First-principles data

r²SCAN+rVV10 gives graphite (C) in P6₃/mmc, No. 194 a volume of 8.7 Å³/atom. In experiments on it, the volume is 8.82 Å³/atom (diffraction).